First-principles data

Y4Ga12Sn (Im-3m) / r²SCAN / CIE 1976 lightness 87 / a* value 0.00 / CIE 1976 b* coordinate 3 / colour coordinate C* (CIELAB) 3
V2TaSe6 (C2/m, no. 12) / r²SCAN+rVV10 / average Bader charge of Ta 1.85 e / average Bader charge of V 1.39 e / average Bader charge of Se -0.77 e
Ni3Sn (P63/mmc) / r²SCAN / incompressibility 187 GPa
MnAg4Sb2S6 (P2_1/c, no. 14) / r²SCAN / V/N 22 Å^3/atom [experiment: volume = 21.57 Å³/atom (300 K, diffraction)]
Fe17Tb2C (C2/m, no. 12), (111)-oriented surface / r²SCAN / surface energy σ 2.1 J/m²
MgCl2·H2O (Pnma, no. 62) / r²SCAN+rVV10 / B/G 3.63 / longitudinal sound velocity 4.24 km/s / vt 1.90 km/s / mean sound velocity vm 2.15 km/s / Debye temperature 260 K / κ_min 0.74 W m⁻¹ K⁻¹
C (Fd-3m, no. 227), Pt_{i} / r²SCAN with HSE06 band edges / zero-phonon line (ZPL) for hole capture at q = -1 3.51 eV
4H-SiC–Nb0.7Ti0.3O2.35 interface / r²SCAN (remark: a learned potential made the glass) / insulator mass density ρ 3.11 g/cm3 / electronic dielectric constant of the gate insulator 3.55
LiCl3 (P2_1/m, no. 11) / HSE / calculated smallest direct band-gap energy Eg,dir 3.56 eV / calculated band-gap energy (incl. SOC) 3.53 eV
δ-ZnAu2C4N4 (C2/c, no. 15) / r²SCAN / Zn 3d PDOS per atom integrated over occupied states 9.9 / mean energy of the filled zinc 3d states measured from the valence band edge -5.35 eV / Au 5d PDOS per atom integrated over occupied states 9.5 / mean energy of the filled gold 5d states measured from the valence band edge -2.53 eV / C 2p PDOS per atom integrated over occupied states 2.5 / mean energy of the filled carbon 2p states measured from the valence band edge -3.94 eV
PdRhNi2Si2 (P4mm, no. 99) / r²SCAN / g(EF) 0.32 per eV per atom
IrSe2F (R3m, no. 160) / r²SCAN+rVV10 / phonon contribution to the Helmholtz free energy (T = 50 K) 37 meV atom⁻¹ / phonon contribution to the Helmholtz free energy (T = 100 K) 33 meV atom⁻¹ / phonon contribution to the Helmholtz free energy (T = 200 K) 16 meV atom⁻¹ / phonon contribution to the Helmholtz free energy (T = 298 K) -12 meV atom⁻¹ / phonon contribution to the Helmholtz free energy (T = 600 K) -139 meV atom⁻¹ / phonon contribution to the Helmholtz free energy (T = 1000 K) -367 meV atom⁻¹
FeInB2O6 (R-3, no. 148), -2% uniaxial strain along [11-20] / HSE (remark: not the ground state; without LO-TO splitting) / highest Γ-point phonon frequency 1274 cm^-1
GaAs–Al0.6Y0.4O1.5 interface / dielectric-dependent PBE0 (remark: a learned potential made the glass; this method failed its lab check) / calculated insulator band gap 6.635 eV
GeO2 (I4/m, no. 87) / HSE / V/N 10 Å^3/atom [experiment: GeO2 (P42/mnm): volume = 9.20 Å³/atom (diffraction)]
RuZnO4 (P2/c, no. 13), at 600 K / r²SCAN / lattice thermal conductivity κL in the a direction 2.3 W m⁻¹ K⁻¹ / κ_lat (b axis) 1.9 W m⁻¹ K⁻¹ / lattice thermal conductivity along the c axis 3.9 W m⁻¹ K⁻¹
Rh6Sc2B (Fm-3m, no. 225) / r²SCAN / V/N 14 Å^3/atom
ScMg2AgSe4 (Cmmm, no. 65), start: r²SCAN / G0W0 from r²SCAN / smallest direct quasiparticle gap from G0W0 on top of r2SCAN 2.80 eV
Zn3MgO4 (Pmn2_1, no. 31) / r²SCAN / powder SHG coefficient 4.73 pm/V / maximum SHG coefficient d for parallel pump and harmonic polarizations 10.4 pm/V / Miller's rule coefficient Δ 0.221 pm/V
Al6PdLa (P4/mmm, no. 123) / r²SCAN / elastic shear modulus 52.8 GPa / Young's modulus 133 GPa / Poisson's ratio (μ) 0.26 / crystal density 4.33 g/cm3 / B 90.2 GPa / elastic anisotropy index Aᵁ 0.18
MoGaYO6 (P2_12_12_1, no. 19) / r²SCAN / magnetic moment 0.0 Bohr magnetons per atom
AgCu3 (P6_3/mmc, no. 194) / MS-PBEl / V/N 13 Å^3/atom
ZnCdSe2 (Cm, no. 8) / r²SCAN+rVV10 and r²SCAN / elastic tensor component C46 6.7 GPa
BaP4Te2 (Pnma) / r²SCAN+rVV10 / average Bader charge of Ba 1.43 e / average Bader charge of P -0.14 e / average Bader charge of Te -0.44 e